Simulation summary

DFT (r2SCAN) run on lanthanum rhodium silver silicide La3Rh2Ag2Si4 (space group Immm) finished: formation energy relative to the convex hull = 22 meV/atom, cohesive energy E_c = 5.11 eV atom⁻¹, DOS at the Fermi level = 0.59 per eV per atom, unrenormalized Sommerfeld coefficient γ_0 = 15.2 mJ/(mol K²), crystal density = 6.96 g/cm^3
DFT (r2SCAN) run on manganese palladium antimonide MnPd8Sb2 (space group Imm2) finished: formation energy relative to the convex hull = 66 meV/atom, cohesive energy E_c = 4.11 eV atom⁻¹, DOS at the Fermi level = 0.45 per eV per atom, unrenormalized Sommerfeld coefficient γ_0 = 11.6 mJ/(mol K²), crystal density = 10.57 g/cm^3, E_form (SOC) = -0.361 eV atom⁻¹
DFT (r2SCAN) run on Zr3Mo intermetallic (space group Imm2) finished: formation energy relative to the convex hull = 59 meV/atom, cohesive energy E_c = 5.66 eV atom⁻¹, DOS at the Fermi level = 0.83 per eV per atom, unrenormalized Sommerfeld coefficient γ_0 = 7.80 mJ/(mol K²), crystal density = 7.28 g/cm^3
r2SCAN+rVV10 run on Nb5Te8 (space group C2/m) finished: formation energy relative to the convex hull = 22 meV/atom, cohesive energy E_c = 4.68 eV atom⁻¹, DOS at the Fermi level = 0.34 per eV per atom, unrenormalized Sommerfeld coefficient γ_0 = 10.3 mJ/(mol K²), crystal density = 7.31 g/cm^3, E_form (SOC) = -0.527 eV atom⁻¹
r2SCAN+rVV10 run on platinum rhodium selenide Pt3RhSe8 (space group R-3m) finished: formation energy relative to the convex hull = 39 meV/atom, cohesive energy E_c = 4.24 eV atom⁻¹, DOS at the Fermi level = 0.31 per eV per atom, unrenormalized Sommerfeld coefficient γ_0 = 8.8 mJ/(mol K²), crystal density = 8.39 g/cm^3, E_form (SOC) = -0.421 eV atom⁻¹
DFT (r2SCAN) run on lanthanum manganese gallium germanide La3MnGa3Ge2 (space group P-62m) finished: formation energy relative to the convex hull = 118 meV/atom, cohesive energy E_c = 4.17 eV atom⁻¹, DOS at the Fermi level = 0.35 per eV per atom, unrenormalized Sommerfeld coefficient γ_0 = 7.38 mJ/(mol K²), crystal density = 6.71 g/cm^3
DFT (r2SCAN) run on Sc2Pd4Zn3 intermetallic (space group C2/m) finished: formation energy relative to the convex hull = 7 meV/atom, cohesive energy E_c = 3.94 eV atom⁻¹, DOS at the Fermi level = 0.35 per eV per atom, unrenormalized Sommerfeld coefficient γ_0 = 7.47 mJ/(mol K²), crystal density = 8.48 g/cm^3
r2SCAN+rVV10 run on ordered AgTe0.5Se0.5 (space group P1) finished: formation energy relative to the convex hull = 96 meV/atom, cohesive energy E_c = 2.88 eV atom⁻¹, DOS at the Fermi level = 0.53 per eV per atom, unrenormalized Sommerfeld coefficient γ_0 = 2.48 mJ/(mol K²), crystal density = 6.74 g/cm^3, E_form (SOC) = 0.004 eV atom⁻¹
DFT (r2SCAN) run on Ca2PdPtSn4 intermetallic (space group Amm2) finished: formation energy relative to the convex hull = 5 meV/atom, cohesive energy E_c = 4.10 eV atom⁻¹, DOS at the Fermi level = 0.31 per eV per atom, unrenormalized Sommerfeld coefficient γ_0 = 5.76 mJ/(mol K²), crystal density = 7.67 g/cm^3, E_form (SOC) = -0.715 eV atom⁻¹
DFT (r2SCAN) run on CaMg7Al5 intermetallic (space group Imm2) finished: formation energy relative to the convex hull = 24 meV/atom, cohesive energy E_c = 2.53 eV atom⁻¹, DOS at the Fermi level = 0.37 per eV per atom, unrenormalized Sommerfeld coefficient γ_0 = 11.4 mJ/(mol K²), crystal density = 2.11 g/cm^3
DFT (r2SCAN) run on lanthanum iridium germanide La5Ir2Ge5 (space group C2/m) finished: formation energy relative to the convex hull = 84 meV/atom, cohesive energy E_c = 5.31 eV atom⁻¹, DOS at the Fermi level = 0.51 per eV per atom, unrenormalized Sommerfeld coefficient γ_0 = 14.3 mJ/(mol K²), crystal density = 7.96 g/cm^3, E_form (SOC) = -0.865 eV atom⁻¹
r2SCAN+rVV10 run on ordered SnTe0.5S0.5 (space group R-3m) finished: formation energy relative to the convex hull = 70 meV/atom, cohesive energy E_c = 3.46 eV atom⁻¹, DOS at the Fermi level = 0.008 per eV per atom, unrenormalized Sommerfeld coefficient γ_0 = 0.036 mJ/(mol K²), crystal density = 5.95 g/cm^3, E_form (SOC) = -0.320 eV atom⁻¹
r2SCAN+rVV10 run on manganese ruthenium telluride Mn2RuTe6 (space group P-31m) finished: formation energy relative to the convex hull = 102 meV/atom, cohesive energy E_c = 3.49 eV atom⁻¹, DOS at the Fermi level = 0.55 per eV per atom, unrenormalized Sommerfeld coefficient γ_0 = 11.61 mJ/(mol K²), crystal density = 7.06 g/cm^3, E_form (SOC) = -0.311 eV atom⁻¹
DFT (r2SCAN) run on NiPt (space group Pmma) finished: formation energy relative to the convex hull = 38 meV/atom, cohesive energy E_c = 5.26 eV atom⁻¹, DOS at the Fermi level = 0.86 per eV per atom, unrenormalized Sommerfeld coefficient γ_0 = 4.08 mJ/(mol K²), crystal density = 16.01 g/cm^3, E_form (SOC) = -0.085 eV atom⁻¹ [expt.: NiPt (P4/mmm): formation enthalpy = -19 kJ/mol (298 K, calorimetry); Pt0.5Ni0.5 (alloy, disordered fcc, Fm-3m): Sommerfeld coefficient = 12.81 mJ/(mol K²) (polycrystal, disordered, low-temperature specific heat)]
DFT (r2SCAN) run on Mn5Al intermetallic (space group Cmmm) finished: formation energy relative to the convex hull = 24 meV/atom, cohesive energy E_c = 3.39 eV atom⁻¹, DOS at the Fermi level = 0.63 per eV per atom, unrenormalized Sommerfeld coefficient γ_0 = 9.00 mJ/(mol K²), crystal density = 6.05 g/cm^3
DFT (r2SCAN) run on Hf2Cu2Be15 (space group R-3m) finished: formation energy relative to the convex hull = 3 meV/atom, cohesive energy E_c = 4.32 eV atom⁻¹, DOS at the Fermi level = 0.21 per eV per atom, unrenormalized Sommerfeld coefficient γ_0 = 9.1 mJ/(mol K²), crystal density = 5.62 g/cm^3, E_form (SOC) = -0.240 eV atom⁻¹
DFT (r2SCAN) run on yttrium manganese cobalt phosphide YMnCoP2 (space group I-4m2) finished: formation energy relative to the convex hull = 181 meV/atom, cohesive energy E_c = 4.72 eV atom⁻¹, DOS at the Fermi level = 0.36 per eV per atom, unrenormalized Sommerfeld coefficient γ_0 = 4.20 mJ/(mol K²), crystal density = 6.32 g/cm^3
DFT (r2SCAN) run on Sr2Pd3ZnGa4 intermetallic (space group P-4m2) finished: formation energy relative to the convex hull = 30 meV/atom, cohesive energy E_c = 3.53 eV atom⁻¹, DOS at the Fermi level = 0.45 per eV per atom, unrenormalized Sommerfeld coefficient γ_0 = 10.7 mJ/(mol K²), crystal density = 6.95 g/cm^3
DFT (r2SCAN) run on YAg3 intermetallic (space group Pmmn) finished: formation energy relative to the convex hull = 12 meV/atom, cohesive energy E_c = 3.43 eV atom⁻¹, DOS at the Fermi level = 0.41 per eV per atom, unrenormalized Sommerfeld coefficient γ_0 = 3.84 mJ/(mol K²), crystal density = 8.53 g/cm^3
DFT (r2SCAN) run on Sr2Ni3Al9 intermetallic (space group C2/c) finished: formation energy relative to the convex hull = 76 meV/atom, cohesive energy E_c = 3.97 eV atom⁻¹, DOS at the Fermi level = 0.20 per eV per atom, unrenormalized Sommerfeld coefficient γ_0 = 6.6 mJ/(mol K²), crystal density = 4.20 g/cm^3
DFT (r2SCAN) run on Pd6AgZn5 intermetallic (space group Immm) finished: formation energy relative to the convex hull = 6 meV/atom, cohesive energy E_c = 3.42 eV atom⁻¹, DOS at the Fermi level = 0.21 per eV per atom, unrenormalized Sommerfeld coefficient γ_0 = 5.9 mJ/(mol K²), crystal density = 10.4 g/cm^3
DFT (r2SCAN) run on ScMo (space group Imma) finished: formation energy relative to the convex hull = 67 meV/atom, cohesive energy E_c = 4.76 eV atom⁻¹, DOS at the Fermi level = 0.98 per eV per atom, unrenormalized Sommerfeld coefficient γ_0 = 4.64 mJ/(mol K²), crystal density = 6.10 g/cm^3
DFT (r2SCAN) run on Mn2Fe2IrPtAl2 (space group P-4m2) finished: formation energy relative to the convex hull = 108 meV/atom, cohesive energy E_c = 4.95 eV atom⁻¹, DOS at the Fermi level = 0.41 per eV per atom, unrenormalized Sommerfeld coefficient γ_0 = 7.76 mJ/(mol K²), crystal density = 10.16 g/cm^3, E_form (SOC) = -0.472 eV atom⁻¹
DFT (r2SCAN) run on DyHg intermetallic (space group Pm-3m) (remark: 4f levels left out) finished: formation energy relative to the convex hull = 0.0 meV/atom, DOS at the Fermi level = 0.72 per eV per atom, unrenormalized Sommerfeld coefficient γ_0 = 3.40 mJ/(mol K²), crystal density = 12.01 g/cm^3, E_form (SOC) = -0.617 eV atom⁻¹
DFT (r2SCAN) run on NpOsPN (space group P4/nmm) finished: formation energy relative to the convex hull = 0.0 meV/atom, cohesive energy E_c = 6.26 eV atom⁻¹, DOS at the Fermi level = 0.56 per eV per atom, unrenormalized Sommerfeld coefficient γ_0 = 5.24 mJ/(mol K²), crystal density = 12.39 g/cm^3, E_form (SOC) = -1.085 eV atom⁻¹
DFT (r2SCAN) run on barium chromium ruthenium phosphide BaCrRuP2 (space group I-4m2) finished: formation energy relative to the convex hull = 19 meV/atom, cohesive energy E_c = 4.66 eV atom⁻¹, DOS at the Fermi level = 0.37 per eV per atom, unrenormalized Sommerfeld coefficient γ_0 = 4.30 mJ/(mol K²), crystal density = 5.83 g/cm^3
DFT (r2SCAN) run on YPdCu4 intermetallic (space group P-6m2) finished: formation energy relative to the convex hull = 28 meV/atom, cohesive energy E_c = 4.29 eV atom⁻¹, DOS at the Fermi level = 0.53 per eV per atom, unrenormalized Sommerfeld coefficient γ_0 = 7.50 mJ/(mol K²), crystal density = 8.19 g/cm^3
DFT (r2SCAN) run on ZrNb2AlB8 (space group P6/mmm) finished: formation energy relative to the convex hull = 39 meV/atom, cohesive energy E_c = 6.62 eV atom⁻¹, DOS at the Fermi level = 0.22 per eV per atom, unrenormalized Sommerfeld coefficient γ_0 = 6.2 mJ/(mol K²), crystal density = 5.79 g/cm^3
DFT (r2SCAN) run on TaRu2Pt intermetallic (space group P4/mmm) finished: formation energy relative to the convex hull = 0.0 meV/atom, cohesive energy E_c = 7.06 eV atom⁻¹, DOS at the Fermi level = 0.70 per eV per atom, unrenormalized Sommerfeld coefficient γ_0 = 6.60 mJ/(mol K²), crystal density = 16.27 g/cm^3, E_form (SOC) = -0.501 eV atom⁻¹
DFT (r2SCAN) run on copper palladium selenide CuPdSe3 (space group P21/m) finished: formation energy relative to the convex hull = 88 meV/atom, cohesive energy E_c = 3.30 eV atom⁻¹, DOS at the Fermi level = 0.38 per eV per atom, unrenormalized Sommerfeld coefficient γ_0 = 4.50 mJ/(mol K²), crystal density = 6.52 g/cm^3
DFT (r2SCAN) run on palladium gold telluride Pd6Au5Te (space group Immm) finished: formation energy relative to the convex hull = 14 meV/atom, cohesive energy E_c = 3.82 eV atom⁻¹, DOS at the Fermi level = 0.33 per eV per atom, unrenormalized Sommerfeld coefficient γ_0 = 9.2 mJ/(mol K²), crystal density = 14.53 g/cm^3, E_form (SOC) = -0.153 eV atom⁻¹
DFT (r2SCAN) run on LaRu6Ge3Si (space group P-6m2) finished: formation energy relative to the convex hull = 84 meV/atom, cohesive energy E_c = 5.70 eV atom⁻¹, DOS at the Fermi level = 0.70 per eV per atom, unrenormalized Sommerfeld coefficient γ_0 = 18.3 mJ/(mol K²), crystal density = 9.63 g/cm^3